Q: What does GGA-PBEsol give for Nb2VW [Fm-3m]?
A: The lowest zone-center optical phonon frequency (negative if imaginary) is 180.5 1/cm.

Q: What does r2SCAN+rVV10 with HSE06 band edges give for Co(0001) on TiO2(110) (brookite structure)?
A: The n-type Schottky barrier height is 0.441 eV.

Q: What does r²SCAN give for Na5CuAs2 [P63/mmc]?
A: The Cu 3d orbital occupancy per atom is 9.8, the mean energy of the filled copper 3d states measured from the valence band edge is -2.53 eV, the As 4s orbital occupancy per atom is 1.7, the mean energy of the filled arsenic 4s states measured from the valence band edge is -9.92 eV, the As 4p orbital occupancy per atom is 4.7 and the mean energy of the filled arsenic 4p states measured from the valence band edge is -1.63 eV.

Q: What does HSE give for Sc2GeS [P63/mmc]?
A: The computed bandgap is 0.00 eV.

Task: estimate the HSE result for a neutral missing potassium atom (8-fold site) in K4MnBr6 [R-3c] (44-atom cell).
Answer: computed largest Eg near the Fermi energy 4.284 eV, net spin magnetic moment per cell 19 μ_B and maximum atom-resolved spin moment 4.588 μ_B

Q: What does r²SCAN give for a (123)-oriented NbCu2Au15In2 surface [C2/m] (remark: perhaps lowered by a distortion)?
A: The surface energy γ is 0.92 J/m2.

Q: What does r²SCAN give for cubic KTaO3?
A: The formation enthalpy is -2.93 eV per atom.
Measurements on KTaO3 (Pm-3m) find a formation enthalpy of -1408 kJ/mol (perovskite, powder, calorimetry).

Q: What does r2SCAN+rVV10 with HSE06 band edges give for a tetragonal NaMgAs(001)/tetragonal ThOS(001) heterostructure?
A: The valence band step from ThOS to NaMgAs is 1.84 eV and the conduction band step from ThOS to NaMgAs is 1.75 eV.

Task: estimate the r2SCAN + spin-orbit coupling result for FeCu4Au5 [P4/mmm].
Answer: MAE/V -1.43 MJ/m³ and E_MCA -1.3 meV per magnetic atom

Task: estimate the r²SCAN result for YNiIrSi2 [I-4m2].
Answer: main component Vzz of the EFG tensor at Si -1.62 ×10²¹ V/m²

Q: What does r²SCAN give for a (010)-oriented Ti4W surface [P21/m] (6.9 Å film)?
A: The electron work function is 4.47 eV.

Task: estimate the r2SCAN with HSE06 band edges result for an arsenic-on-sulfur substitution in BiRhS [P213] (in the growth that favours it most).
Answer: formation energy (charge 0, Fermi level at VBM) 1.23 eV and formation energy (charge -1, Fermi level at VBM) 1.24 eV

Task: estimate the r²SCAN result for RhHg2 [P4/mmm].
Answer: shear modulus 43.5 GPa, Young's modulus (Y) 115 GPa, Poisson's coefficient ν 0.32, volumetric mass density 13.1 g cm⁻³, hydrostatic bulk modulus 105 GPa and universal anisotropy factor AU 1.4

Task: estimate the r²SCAN result for the LaPd3/InP(100) interface.
Answer: specific interfacial energy -0.63 J/m2

Q: What does r²SCAN give for BaMg2Sn2 [I4/mmm]?
A: The unscreened intraband plasma energy is 2.07 eV, the minimum principal-axis bare plasma energy ħω_p,min is 2.01 eV, the lowest-energy plasmon is 11.26 eV, the solar absorptance of an opaque sample is 52 %, the daylight transmittance of a 10 nm film is 20 % and the energy width ΔE of the hyperbolic window is 0.00 eV.

Task: estimate the HSE06 + spin-orbit coupling result for electron transport in RuMo2Se4 [P-1].
Answer: peak τ-scaled power factor σS²/τ at room temperature under the constraint abs(S) ≥ 100 μV K⁻¹ 6.3 ×10¹⁰ W/(m K² s)

Task: estimate the GGA-PBEsol result for CaLaCu2As2 [P-3m1].
Answer: cell volume per atom 20.1 Å³ per atom

Q: What does r2SCAN+rVV10 give for hexagonal La10Si8O3(10-10) on SiO2(100) (I-42d)?
A: The shortest distance across the interface is 1.77 angstrom.

Q: What does r²SCAN give for YWC2 [Pnma]?
A: The shear modulus is 122 GPa and the Young's modulus (Y) is 309 GPa.

Task: estimate the HSE result for a carbon-on-silicon substitution in amorphous HfSiO4 (mean over sites) (remark: this method failed its lab check; a learned potential made the glass).
Answer: (0/2-) defect level above the top of the valence band 4.51 eV and (0/2-) defect level below the bottom of the conduction band 1.43 eV

Q: What does GGA-PBEsol give for Ta2Nb2SiP7 [P1]?
A: The formation enthalpy is -0.70 eV per atom.

Task: estimate the r²SCAN result for a (0001)-oriented hexagonal Pd2Ge surface [P-62m] (Pd3Ge2 termination above Pd3Ge and, on the other side, Pd3Ge termination above Pd3Ge2).
Answer: mean surface energy γ 1.40 J/m2 and average isotropic surface stress (positive = tensile) 0.6 N/m

Task: estimate the r²SCAN result for Mo15S19 [P63/m].
Answer: volumetric mass density 4.81 g cm⁻³

Q: What does r²SCAN give for Sc5Sb2As2 [Cmce]?
A: The magnitude of the As quadrupole coupling constant is 8.67 MHz and the highest pure quadrupole resonance frequency of arsenic is 4.49 MHz.